Simulation summary

| crystal | symmetry | system | experiment | functional | remark | result |
|---|---|---|---|---|---|---|
| YMgGa | P63/mmc | gap: HSE06, wavelength: 365, period: 100, width: 30, height: 180 | - | Meep, on r²SCAN | - | wire-grid extinction ratio at 365 nm 40.4 dB; wire-grid transmittance at 365 nm 60 % |
| Mg2ScO2(BO3) | Pbam | electrons | - | r²SCAN+SOC | - | Seebeck coefficient at 600 K (doping 1e+18 per cm³) -741 μV/K; Seebeck coefficient at 600 K (doping 1e+19 per cm³) -543 μV/K; Seebeck coefficient at 600 K (doping 1e+20 per cm³) -347 μV/K; Seebeck coefficient at 600 K (doping 1e+21 per cm³) -168 μV/K |
| CaFe7MnO24Sr7 | R3m | - | - | r²SCAN+U | - | calculated band gap 0.00 eV |
| BaCaSn3 | Cmce | - | - | DFT (r2SCAN) | - | plasma frequency 0.54 eV; rms Fermi velocity 1.92 ×10⁵ m/s; resistivity times mean free path 360 ×10⁻¹⁶ Ω m²; lowest plasma frequency 0.34 eV; highest plasma frequency 0.71 eV; resistivity times mean free path along best axis 223 ×10⁻¹⁶ Ω m² |
| NbSe4Te2W2 | P3m1 | - | - | r²SCAN+rVV10 | - | magnetisation 0.048 T; spin polarisation at Fermi level 17 % |
| Tl3AsS4 | Pnma | at 300 K | - | r²SCAN+rVV10 | - | cubic forces at classical thermal displacements percent of harmonic 20; four phonon percent of heat carrying phonons scattering 22; tunnelling percent of conductivity 41 |
| TaCrFe4 | P-3m1 | - | - | DFT (r2SCAN) | - | states at Fermi level with spin-orbit coupling 0.82 per eV per atom; cohesive energy with spin-orbit coupling 4.82 eV/atom |
| orthorhombic DyNiO3 | - | - | - | r²SCAN+U | - | mean Bader basin volume (Dy) 12.6 Å³; mean Bader basin volume (Ni) 7.3 Å³; mean Bader basin volume (O) 11.0 Å³ |
| Ni4ScSi2 | P42/mnm | - | - | DFT (r2SCAN) | - | field gradient Vzz (Sc) -1.20 ×10²¹ V/m²; field gradient's asymmetry (Sc) 0.12; quadrupole coupling size (Sc) 6.38 MHz; highest NQR line (Sc) 1.37 MHz; field gradient Vzz (Ni) -1.69 ×10²¹ V/m²; field gradient's asymmetry (Ni) 0.56 |
| Nb3Ge/O-terminated diamond(100) | - | - | - | r²SCAN with HSE06 band edges | this method failed its lab check | electron barrier 3.21 eV; hole barrier 2.09 eV |
| InNi12Zr3 | P-4m2 | - | - | DFT (r2SCAN) | - | density 8.82 g/cm³; energy above competing phases 0 meV/atom; cohesive energy 5.08 eV/atom; states at Fermi level 0.64 per eV per atom |
| Ag2PbBr4 | C2/m | -0.75% biaxial strain in the (010) plane | - | MACE-MPA-0 (machine-learned potential) | - | volume 34.8 Å³/atom |
| Ba5F2N4Zr | Amm2 | - | - | DFT (r2SCAN) | - | hole mass (along b) 0.93 m_e; hole mass (along c) 1.0 m_e; hole mass (along a) 13 m_e |
| BeCdGe2P4 | I-4 | carbon substitutional on phosphorus (C(P)) | - | DD-RSH-CAM | - | transition level above valence band (0/-1) 0.04 eV; transition level below conduction band (0/-1) 1.71 eV |
| Mg3N2 | P63/mmc | - | Mg3N2 (Ia-3): refractive index 2.3 (film, at 886 nm, spectroscopic ellipsometry) | r²SCAN shifted to the HSE06 gap | - | refractive index at long wavelengths 2.14; electronic permittivity 4.56; refractive index at 589 nm 2.25; birefringence at long wavelengths 0.135; birefringence at 589 nm 0.149; onset of direct absorption at 1 per μm 2.56 eV |
| Co4Cr3Zn | R-3m | - | - | GAM | doubtful: it includes the strain energy of another functional's geometry | formation energy 0.25 eV/atom |
| Ac2LaNa3S6 | C2/m | - | - | r²SCAN+rVV10 shifted to the HSE06 gap | - | refractive index at long wavelengths 2.18; electronic permittivity 4.76; refractive index at 589 nm 2.28; birefringence at long wavelengths 0.105; birefringence at 589 nm 0.122; Abbe number 16 |
| C2PSSc4 | P-6m2 | - | - | DFT (r2SCAN) | - | absorption of a small sphere in water (400 to 700 nm) 18 μm²/μm³; absorption of a small sphere in water (700 to 1350 nm) 8.8 μm²/μm³ |
| CCl6SSr6 | P4/mmm | - | - | DFT (r2SCAN) | - | formation energy -2.10 eV/atom |
| BeHgS2 | I-42d | - | - | DFT (r2SCAN) | - | largest Pockels coefficient 11.4 pm/V; largest n3r 209 pm/V; largest n3r over the permittivity along the field 11.0 pm/V |
| Cu2O4Sc | I41/a | - | - | r²SCAN shifted to the HSE06 gap | - | calculated onset above band gap 0.01 eV; onset of direct absorption at 10 per μm 1.95 eV; direct absorption at 589 nm 23 per μm; efficiency of an ideal solar cell 0.5 μm thick by direct absorption 26.9 % |
| double perovskite Ba2MgMoO6 | - | fluorine substitutional on oxygen (F(O)) | - | r²SCAN with HSE06 band edges | further charges may be stable | emission width at 300 K (hole capture at charge 0) 0.64 eV |
| RhIr2 | P4/mmm | - | - | DFT (r2SCAN) | - | interband ε2 (0.5 eV) 109; interband ε2 (0.75 eV) 70; interband ε2 (1 eV) 50; interband ε2 (1.25 eV) 42; interband ε2 (1.5 eV) 41; interband ε2 (2 eV) 38 |
| Rb2Ca2SbBi | P4mm | +3% uniaxial strain along [100], other dimensions held | - | r²SCAN+D4 | - | lowest optical phonon at the zone centre (negative if imaginary) 40.35 cm⁻¹; mean electronic relative permittivity 5.766; long-wavelength refractive index (mean over directions) 2.401 |
| CoF6Mg | P-31c | - | - | r²SCAN+U | - | bulk over shear modulus 1.30; longitudinal sound speed 5.23 km/s; transverse sound speed 3.22 km/s; mean sound speed 3.56 km/s; Debye temperature 477 K; minimum lattice thermal conductivity 1.3 W/(m K) |
| CMn2SiZr | Cmcm | - | - | DFT (r2SCAN) | - | log moment slope with log volume 2.59; hydrostatic bulk modulus 159 GPa |
| AgCu2La2 | Cmmm | - | - | DFT (r2SCAN) | - | states at the Fermi level per eV per atom of its element (La 5d) 1.04; states at the Fermi level per eV per atom of its element (La 4f) 0.12; states at the Fermi level per eV per atom of its element (Cu 3d) 0.064; states at the Fermi level per eV per atom of its element (Ag 4d) 0.048 |
| Sn4SbPTe4 | C2/m | - | - | DFT (r2SCAN) | - | formation energy -0.13 eV/atom |
| Ag2CuPSe4 | I-4 | - | - | r²SCAN+SOC | The undoped crystal's own electrons and holes change the coefficient by 10 μV/K or more up to 10¹⁸ per cm³ at 600 K and up to 10¹⁹ at 900 K, and the second set's often at heavier doping and lower temperature too. Those values, of which some even have their sign reversed, hang on the gap, and on giving electrons and holes the same relaxation time. r2SCAN usually makes a gap too narrow. HSE06 gives these bands a gap of 1.22 eV | undoped conductivity over relaxation time (600 K) 0.025 ×10¹⁸ per Ω m s; undoped conductivity over relaxation time (900 K) 0.29 ×10¹⁸ per Ω m s |
| CaHf15O31 | P1 | - | - | r²SCAN shifted to the HSE06 gap | - | refractive index at long wavelengths 2.05; electronic permittivity 4.18; refractive index at 589 nm 2.08; birefringence at long wavelengths 0.054; birefringence at 589 nm 0.058; Abbe number 47 |
| C3Ga3Y2Zr4 | C2/c | - | - | DFT (r2SCAN) | - | resistivity times mean free path along worst axis 74.8 ×10⁻¹⁶ Ω m² |
| CeLi2O2PrTe2 | P4mm | - | - | r²SCAN shifted to the HSE06 gap | - | refractive index at 589 nm (across c) 2.31; refractive index at 589 nm (along c) 2.24 |